First-principles data

GaBP2 (P3m1), +1% isotropic strain within the (0001) plane
functional: DFT (PBEsol)
compression modulus: 105 GPa

Li2NdIn (Fm-3m)
functional: DFT (r2SCAN)
compression modulus: 43 GPa

rock-salt CsH
functional: DFT (PBE)
compression modulus: 9 GPa
expt.: bulk modulus 8.1 GPa (Equation of state fit to V(P) over 0-0.8 GPa)

MgZnSSe (R3m)
functional: PET-OMAD-S (machine-learned potential)
compression modulus: 57 GPa